Simulation summary

crystal; symmetry; system; theory; remark; result; expt.
PtNi14V; No. 123; -; r2SCAN meta-GGA; -; "energy above hull 62 meV/atom; cohesive energy 4.75 eV/atom; states at Fermi level 1.40 per eV per atom; unenhanced Sommerfeld coefficient 53.0 mJ/(mol K²); density 10.1 g/cm³; formation energy with spin-orbit coupling -0.034 eV/atom"; -
CoCaSb2; No. 129; 8 GPa; PBEsol+DMFT; -; electronic heat capacity coefficient γ 13.496 mJ/(mol K²); -
Zn3Ir2RhZr3; No. 189; -; r2SCAN meta-GGA; -; "energy above hull 63 meV/atom; cohesive energy 5.30 eV/atom; states at Fermi level 0.84 per eV per atom; unenhanced Sommerfeld coefficient 17.82 mJ/(mol K²); density 10.56 g/cm³; formation energy with spin-orbit coupling -0.720 eV/atom"; -
amorphous Zr75Ni25 (at.%); -; -; r2SCAN meta-GGA; a learned potential made the glass; "vibrational entropy at 300 K 4.61 k_B per atom; zero-point energy 25.5 meV/atom"; -
AlCr3B4; No. 47; -; r2SCAN meta-GGA; -; "heat capacity at constant pressure at 300 K 136.0 J/(mol K); specific heat at 300 K 0.602 J/(g K); electrons part of heat capacity 1.6 J/(mol K)"; -
AuCoBa2N; No. 123; -; PBEsol+DMFT; -; electronic heat capacity coefficient γ 27.665 mJ/(mol K²); -
Pd8Ti2Sc; No. 12; -; r2SCAN meta-GGA; -; "energy above hull 72 meV/atom; cohesive energy 4.87 eV/atom; states at Fermi level 0.56 per eV per atom; unenhanced Sommerfeld coefficient 14.6 mJ/(mol K²); density 9.74 g/cm³"; -
MgMoMn2B4; Pmmm; -; PBEsol+DMFT; -; electronic heat capacity coefficient γ 19.440 mJ/(mol K²); -
amorphous (In2O3)0.471(ZnO)0.338(WO3)0.191; -; -; r2SCAN+rVV10; a learned potential made the glass; "vibrational entropy at 300 K 2.72 k_B per atom; zero-point energy 62.1 meV/atom"; -
MoNb2Ti6; No. 164; -; r2SCAN meta-GGA; -; "energy above hull 59 meV/atom; cohesive energy 5.15 eV/atom; states at Fermi level 1.27 per eV per atom; unenhanced Sommerfeld coefficient 27.00 mJ/(mol K²); density 6.12 g/cm³"; -
HgAsF4; No. 2; -; r2SCAN+rVV10, harmonic, at constant volume; -; harmonic heat capacity at 298 K by r2SCAN 129.0 J/(mol K); -
In3Ag3Ca; No. 59; -; r2SCAN meta-GGA; -; "energy above hull 48 meV/atom; cohesive energy 2.79 eV/atom; states at Fermi level 0.29 per eV per atom; unenhanced Sommerfeld coefficient 4.83 mJ/(mol K²); density 7.28 g/cm³"; -
Sn3Ba2S8; No. 12; -; r2SCAN+rVV10; -; "isochoric heat capacity (50 K) 95 J/(mol K); isochoric heat capacity (100 K) 191 J/(mol K); isochoric heat capacity (200 K) 274 J/(mol K); isochoric heat capacity (298 K) 300 J/(mol K); isochoric heat capacity (600 K) 317 J/(mol K); isochoric heat capacity (1000 K) 322 J/(mol K)"; -
ZrAlNi6; P4/mmm; -; PBEsol+DMFT; -; electronic heat capacity coefficient γ 18.976 mJ/(mol K²); -
SmCoSb2; P4/nmm; (100) surface, 6.4 Å film; PBEsol+DMFT; -; electronic heat capacity coefficient γ 9.600 mJ/(mol K²); -
Pd3Se4; C2/m; -1% uniaxial strain along [100]; PBEsol+DMFT; -; electronic heat capacity coefficient γ 7.392 mJ/(mol K²); -
AlTa; No. 194; -; PET-OMAD-S (machine-learned potential); -; "lowest optical phonon at the zone centre (negative if imaginary) 81.07 cm⁻¹; mean linear thermal expansion coefficient at 300 K 7.461 10⁻⁶/K; thermal expansion coefficient across the c axis at 300 K 6.198 10⁻⁶/K; thermal expansion coefficient along the c axis at 300 K 9.988 10⁻⁶/K; mean Grüneisen parameter at 300 K 1.543; heat capacity at constant pressure at 300 K 46.22 J/(mol K)"; AlTa (phase not stated): linear thermal expansion coefficient 11.43 10⁻⁶/K
NbAg3S4; No. 215; -; r2SCAN+rVV10; -; "vibrational entropy (50 K) 56.0 J/(mol K); vibrational entropy (100 K) 118.4 J/(mol K); vibrational entropy (200 K) 216.8 J/(mol K); vibrational entropy (298 K) 286.4 J/(mol K); vibrational entropy (600 K) 419.2 J/(mol K); vibrational entropy (1000 K) 519.2 J/(mol K)"; -
ZnIn2Ga8; P4/mmm; -; r2SCAN meta-GGA; -; "energy above hull 103 meV/atom; cohesive energy 2.54 eV/atom; states at Fermi level 0.37 per eV per atom; unenhanced Sommerfeld coefficient 9.7 mJ/(mol K²); density 6.46 g/cm³"; -
PbSi3O8; No. 10; -; r2SCAN meta-GGA; -; "lowest optical phonon at the zone centre (negative if imaginary) 137.3 cm⁻¹; mean linear thermal expansion coefficient at 300 K 4.648 10⁻⁶/K; mean Grüneisen parameter at 300 K 1.190; heat capacity at constant pressure at 300 K 192.2 J/(mol K); entropy at 298.15 K 153.7 J/(mol K)"; -
Ir2LaSi; No. 63; -; r2SCAN meta-GGA; -; "energy above hull 0.0 meV/atom; cohesive energy 6.78 eV/atom; states at Fermi level 0.40 per eV per atom; unenhanced Sommerfeld coefficient 3.80 mJ/(mol K²); density 12.05 g/cm³; formation energy with spin-orbit coupling -1.051 eV/atom"; -
Cu3O2; No. 166; -; r2SCAN, harmonic, at constant volume; -; harmonic heat capacity at 298 K by r2SCAN 100.5 J/(mol K); -
Rh2CoGa; P4/mmm; -; r2SCAN meta-GGA; -; "energy above hull 5 meV/atom; cohesive energy 5.00 eV/atom; states at Fermi level 0.53 per eV per atom; unenhanced Sommerfeld coefficient 4.96 mJ/(mol K²); density 10.45 g/cm³"; -
cubic quadruple perovskite Mn7CaO12; -; -; r2SCAN+U; -; "isochoric heat capacity (50 K) 44 J/(mol K); isochoric heat capacity (100 K) 144 J/(mol K); isochoric heat capacity (200 K) 308 J/(mol K); isochoric heat capacity (298 K) 392 J/(mol K); isochoric heat capacity (600 K) 468 J/(mol K); isochoric heat capacity (1000 K) 488 J/(mol K)"; -
GaIrMn; No. 107; -; PBEsol+DMFT; not the ground state; electronic heat capacity coefficient γ 27.543 mJ/(mol K²); -
magnesium iron hexahydride (Mg2FeH6); No. 225; 20 GPa; DFT (PBEsol); -; "lowest optical phonon at the zone centre (negative if imaginary) 299.0 cm⁻¹; mean linear thermal expansion coefficient at 300 K 7.364 10⁻⁶/K; mean Grüneisen parameter at 300 K 1.278; heat capacity at constant pressure at 300 K 88.290 J/(mol K); entropy at 298.15 K 65.745 J/(mol K)"; Mg2FeH6 (Fm-3m) at ambient pressure: linear thermal expansion coefficient 19.5 10⁻⁶/K (powder, 295 K, high-temperature X-ray diffraction)
IrCoHf2Zr2Si4; No. 21; at the lattice parameters of Zr2Ta2CoIrSi4; PBEsol+DMFT; -; electronic heat capacity coefficient γ 21.93 mJ/(mol K²); -
Sn2InY; No. 139; -; r2SCAN meta-GGA; -; "energy above hull 51 meV/atom; cohesive energy 3.70 eV/atom; states at Fermi level 0.37 per eV per atom; unenhanced Sommerfeld coefficient 3.44 mJ/(mol K²); density 7.20 g/cm³; formation energy with spin-orbit coupling -0.445 eV/atom"; -
Cr2RuRh9; P4/mmm; -; r2SCAN meta-GGA; -; "energy above hull 14 meV/atom; cohesive energy 5.28 eV/atom; states at Fermi level 0.93 per eV per atom; unenhanced Sommerfeld coefficient 26.3 mJ/(mol K²); density 11.5 g/cm³"; -
In4Bi3Sb; P-43m; -; PET-OMAD-S (machine-learned potential); -; "mean linear thermal expansion coefficient at 300 K 3.277 10⁻⁶/K; mean Grüneisen parameter at 300 K 0.337; heat capacity at constant pressure at 300 K 195.28 J/(mol K); entropy at 298.15 K 393.92 J/(mol K)"; -
RhY2Ge; No. 38; at the lattice parameters of Y2AuGe; PBEsol+DMFT; -; electronic heat capacity coefficient γ 7.196 mJ/(mol K²); -
In12Pd7Sr2; No. 174; -; r2SCAN meta-GGA; -; "energy above hull 32 meV/atom; cohesive energy 3.48 eV/atom; states at Fermi level 0.35 per eV per atom; unenhanced Sommerfeld coefficient 17.2 mJ/(mol K²); density 8.41 g/cm³"; -